[r²SCAN + spin-orbit coupling] La₂OS₂ in P2₁/c, electrons: Seebeck coefficient S at T = 300 K and doping concentration 1e+18 cm⁻³ = -655 μV/K, Seebeck coefficient S at T = 300 K and doping concentration 1e+19 cm⁻³ = -457 μV/K, Seebeck coefficient S at T = 300 K and doping concentration 1e+20 cm⁻³ = -265 μV/K, Seebeck coefficient S at T = 300 K and doping concentration 1e+21 cm⁻³ = -101 μV/K
[r²SCAN+rVV10] monoclinic arsenic telluride: pressure derivative of the band gap = -13.0 meV/GPa, theoretical dE_g/d ln V = 0.31 eV, theoretical volume deformation potential of the minimum direct band gap = 0.63 eV, bulk modulus −V(∂P/∂V) = 23.7 GPa; vs lab value: bulk modulus 24 GPa (powder, high-pressure X-ray diffraction)
[r²SCAN] SrBeAsH in P3m1: electron occupation of the 4s subshell per arsenic atom = 1.4, occupied As 4s band centre relative to the VBM = -10.25 eV, electron occupation of the 4p subshell per arsenic atom = 4.2, occupied As 4p band centre relative to the VBM = -1.90 eV, electron occupation of the 1s subshell per hydrogen atom = 1.3, occupied H 1s band centre relative to the VBM = -4.46 eV
[r²SCAN] Pu2O2S in P-3m1 (remark: without LO-TO splitting): top zone-centre optical mode = 407 cm⁻¹
[r²SCAN] SrC₆Br in P6̄m2: mass per unit volume = 3.24 g/cc, energy relative to the most stable decomposition products = 28 meV atom⁻¹, atomisation energy per atom = 6.56 eV atom⁻¹, electronic density of states at the Fermi level N(EF) = 0.08 per eV per atom
[r²SCAN] calcite-type AlBO3 in R-3c, at 300 K: lattice thermal conductivity κL in the a direction = 45 W/(m·K), κL along b = 45 W/(m·K), κL,c = 42 W/(m·K)
[r²SCAN-L] Ag₄Cu₄Bi₃Sb in P4̄3m: DOS within ~0.4 eV of EF = 0.380 states/eV per atom, mixing energy relative to AgCuSb and AgCuBi in the F4̄3m structure = -0.490 meV atom⁻¹
[BLYP] indium oxide (In₂O₃) in P6₃/mmc, at 4 GPa: lowest optical-branch frequency at the BZ center (negative for an imaginary mode) = 44.78 cm⁻¹
[r²SCAN+rVV10] CrPSe₃S in C2/m, calculated at 600 K: median MFP of heat-carrying phonons = 32 nm, median heat-carrier speed = 2.2 km s⁻¹, median lifetime of the phonons responsible for heat conduction = 13 ps
[r²SCAN+rVV10] K2USnSe4 in P2/m: electric field gradient Vzz at Sn = 1.50 ×10²¹ V/m², ηQ(Sn) = 0.59
[r²SCAN] Cu2ZnSbS4 in I-42m: Cu 3d PDOS at EF (states/eV/Cu atom) = 0.30, Zn 3d PDOS at EF (states/eV/Zn atom) = 0.016, Sb 5s PDOS at EF (states/eV/Sb atom) = 0.47, Sb 5p PDOS at EF (states/eV/Sb atom) = 0.048, S 3p PDOS at EF (states/eV/S atom) = 0.50
[HSE06 + spin-orbit coupling] BaScS2F in P4/mmm, electrons: peak τ-scaled power factor σS²/τ at 300 K = 4.4 ×10¹⁰ W/(m K² s), peak τ-scaled power factor σS²/τ at 600 K = 13 ×10¹⁰ W/(m K² s), peak τ-scaled power factor σS²/τ at 900 K = 24 ×10¹⁰ W/(m K² s)
[r²SCAN] Sc6In3PN2 in C2/m (remark: without LO-TO splitting): top zone-centre optical mode = 449 cm⁻¹
[r²SCAN+rVV10] Hf₂SnPtSe₈ in P3m1: enthalpy of formation = -0.99 eV atom⁻¹
[r²SCAN] Au₃InBiSb in Cmmm, superlattice, 1/1 stacking: enthalpy of formation = -0.07 eV atom⁻¹
[r²SCAN with HSE06 band edges] Y3ScO6 in R-3, Sc vacancy, site 3b at 0 0 0.5, in the growth that favours it most: formation energy (EF = Eg/2) = 2.29 eV
[r²SCAN] Pd₆Cu₂Si in P4₂/mnm: interband part of Im ε(ω) at a photon energy of 0.5 eV = 105, interband part of Im ε(ω) at a photon energy of 0.75 eV = 63, interband part of Im ε(ω) at a photon energy of 1 eV = 42, interband part of Im ε(ω) at a photon energy of 1.25 eV = 31, interband part of Im ε(ω) at a photon energy of 1.5 eV = 24, interband part of Im ε(ω) at a photon energy of 2 eV = 18
[r²SCAN with HSE06 band edges] Al₂MoO₆ in P4₂/mnm, C substitutional on O (C_{O}), Wyckoff site 8j, x = 0.3, y = 0.3, z = 0.33, optimal growth conditions for forming the defect (remark: further charges may be stable): formation energy at the VBM for charge state +4 = -3.63 eV
[HSE] Mg₅HgS₄Se₂ in P3m1, (112̄0) plane strained biaxially by -3%: theoretical Eg = 2.18 eV
[r²SCAN+U and HSE06] Na₂Li₃CoO₄ in Pnnm: clamped-ion dielectric permittivity ε(∞) = 3.13, ε_ion = 6.38, index of refraction = 1.77, birefringence = 0.041, sub-bandgap reflectance = 0.077, electronic polarizability αe = 10.4 Å³ per formula unit
[r²SCAN] Mg₄NiAu₃ in P4/mmm: density of states at the Fermi level = 0.32 per eV per atom
[r²SCAN] LaAg5 in P6/mmm: interband part of Im ε(ω) at a photon energy of 3 eV = 5.2, interband part of Im ε(ω) at a photon energy of 5 eV = 5.2
[r²SCAN + spin-orbit coupling] BaSr₃Ti₄O₁₂ in I4mm, electrons: (PF/τ)_max (300 K, abs(S) ≥ 100 μV/K) = 9.2 ×10¹⁰ W/(m K² s)
[r²SCAN] UPt₂Zn₄ in P4₂/mnm: shear modulus = 29 GPa, tensile modulus = 81 GPa